First-principles data

Compound & Symmetry & System & experimental value & Theory & Remark & Result \\
\hline
InZnAu$_{2}$Ba & I-4m2 & - & - & r2SCAN & - & ρλ figure of merit along the worst transport axis 24.8 ×10⁻¹⁶ Ω m² \\
zinc-blende InAs & F-43m & at 300 K & - & r²SCAN+rVV10 & - & cubic anharmonic force as a percentage of the harmonic force at classical thermal displacements 19; 4ph percentage of the scattering rate of heat-carrying modes 24; tunnelling contribution as a percentage of thermal conductivity 1 \\
Y2Ir2Sn & Immm & - & - & r2SCAN & - & plasma frequency 3.83 eV; root-mean-square Fermi velocity 4.74 ×10⁵ m/s; bulk resistivity × electron mean free path 17.1 ×10⁻¹⁶ Ω m²; lowest free-carrier plasma energy 3.07 eV; largest intraband plasma frequency 4.80 eV; resistivity–mean free path product along the best axis 11.9 ×10⁻¹⁶ Ω m² \\
MnK$_{6}$Te$_{4}$ & P6$_{3}$mc & - & - & r²SCAN+rVV10 shifted to the HSE06 gap & - & theoretical onset energy in excess of the band gap E$_{g}$ 0.12 eV; absorption threshold for vertical transitions at α = 10 μm⁻¹ 3.68 eV; α$_{direct}$ at λ = 589 nm 0.00 per μm; ideal solar cell efficiency η (thickness L = 0.5 μm, direct absorption) 9.7 % \\
AlPd$_{2}$Ti$_{2}$Sb & I-42d & Ti vacancy & - & r²SCAN with HSE06 band edges & further charges may be stable & ε(0/-1) − E$_{v}$ 0.40 eV; E$_{c}$ − ε(0/-1) 0.46 eV; ε(-1/-2) − E$_{v}$ 0.55 eV; E$_{c}$ − ε(-1/-2) 0.31 eV; ε(-2/-3) − E$_{v}$ 0.59 eV; E$_{c}$ − ε(-2/-3) 0.27 eV \\
double perovskite LuLiCs$_{2}$Cl$_{6}$ & - & - & - & r²SCAN+rVV10 shifted to the HSE06 gap & - & long-wavelength refractive index 1.73; high-frequency dielectric constant ε$_{∞}$ 3.00; 589 nm refractive index 1.75; Abbe value 47; absorption threshold for vertical transitions at α = 1 μm⁻¹ 6.85 eV; theoretical onset energy in excess of the band gap E$_{g}$ 0.13 eV \\
LiTl3Mn2Cl8 & P-3m1 & - & - & r²SCAN+U+rVV10 & - & Mn-projected spin moment magnitude from a calculation with spin-orbit coupling 4.27 μB \\
barium dititanate & Pnma & -0.75% equibiaxial strain in (100) & - & r2SCAN & - & longest O–X distance (X = first-shell neighbor) 1.993 Å; out-of-plane strain ε$_{⊥}$ for the (100) orientation 1.038 % \\
NaBS2 & R-3c & P on S's site, site 18e at 0.88 0 0.25 & - & r²SCAN with HSE06 band edges & - & emission bandwidth at 300 K for electron capture by a center of charge 0 0.47 eV \\
Bi$_{2}$Sc$_{4}$SbSe & P2/m & - & - & r²SCAN+rVV10 & - & 450 nm reflectance 43 %; 550 nm reflectance 41 %; 633 nm reflectance 40 %; 650 nm reflectance 40 % \\
BiMg$_{2}$Ba$_{2}$AsH$_{2}$ & P2$_{1}$/m & - & - & PET-OMAD-S (machine-learned potential) & - & formation energy per atom -0.73 eV/atom \\
ZnCu$_{2}$SiSe$_{2}$S$_{2}$ & Fmm2 & - & - & r2SCAN & - & theoretical min. direct gap 1.21 eV \\
RuTiSr$_{4}$O$_{8}$ & Cmmm & - & - & HSE06 & - & high-frequency dielectric constant ε$_{∞}$ 4.54; RI 2.13; n$_{max}$ − n$_{min}$ 0.045; below-gap reflectance 0.131; electronic polarizability 24.8 Å³ per formula unit \\
ordered Zn$_{0.5}$Cd$_{0.5}$SnP$_{1.5}$As$_{0.5}$ & P1 & -1% equibiaxial strain in (001) & - & HSE06 & - & theoretical direct band gap 1.161 eV; strain energy per atom 1.488 meV atom⁻¹; direction-averaged in-plane stress σ$_{ip}$ (positive for tension) -0.973 GPa \\
BiCa$_{3}$P & P4/mbm & - & - & r²SCAN+rVV10 shifted to the HSE06 gap & - & theoretical onset energy in excess of the band gap E$_{g}$ 0.37 eV; absorption threshold for vertical transitions at α = 10 μm⁻¹ 1.80 eV; α$_{direct}$ at λ = 589 nm 17 per μm; ideal solar cell efficiency η (thickness L = 0.5 μm, direct absorption) 22.7 % \\
diamond cubic Si & Fd-3m & Sb on Si's site next to a vacancy of Si & - & r2SCAN & - & E(d = 3.85 Å) − E(nearest pair) for q = +1 (lowest found) 0.88 eV; E(d = 4.52 Å) − E(nearest pair) for q = +1 (lowest found) 0.90 eV; E(d = 5.45 Å) − E(nearest pair) for q = +1 (lowest found) 0.95 eV \\
Ca4InGe3 & Pmm2 & - & - & r2SCAN & - & L* value 70; CIE 1976 a* coordinate 0.00; CIE b* -8; CIELAB chroma 8 \\
AlGaInSb$_{3}$ & Imm2 & for T = 300 K & - & r²SCAN+rVV10 & - & a-axis lattice thermal conductivity of a single 100 nm grain 6.7 W/(m K); lattice contribution to the thermal conductivity along b within one grain of size 100 nm 6.9 W/(m K); lattice thermal conductivity κ$_{L}$ of an individual 100 nm crystallite along the c axis 3.1 W/(m K) \\
NiMgSrH$_{4}$ & P2$_{1}$3 & - & - & r2SCAN & - & incompressibility 52 GPa \\
UTl$_{2}$RbTe$_{4}$ & P2/m & - & - & r²SCAN+rVV10 & - & theoretical band gap in the presence of spin-orbit coupling 0.00 eV \\
BaAgAsS4 & I-4 & - & - & r²SCAN+rVV10 & - & energy above the convex hull 133 meV atom⁻¹; atomization energy per atom 3.71 eV/atom; ρ$_{calc}$ 3.65 g/cc \\
Ag1 F6 Mn1 & R$\bar{3}$, No. 148 & - & - & MACE-MPA-0 (machine-learned potential) & without LO-TO splitting & ω$_{max}$(Γ) 499 1/cm \\
IGZO & P2/m & F at the O position paired with Sn at the In position, ordered alloy structure & - & HSE06 & - & E$_{b}$ (positive if bound) for E$_{F}$ at the VBM -0.55 eV; E$_{b}$ (positive if bound) for E$_{F}$ at midgap -0.55 eV; E$_{b}$ (positive if bound) for E$_{F}$ at the CBM -0.55 eV; E$_{b}$ (positive if bound) for neutral defects -0.55 eV \\
γ-GaSe & R3m & - & band gap = 2.0 eV & GLLB-SC & - & theoretical band gap 1.84 eV \\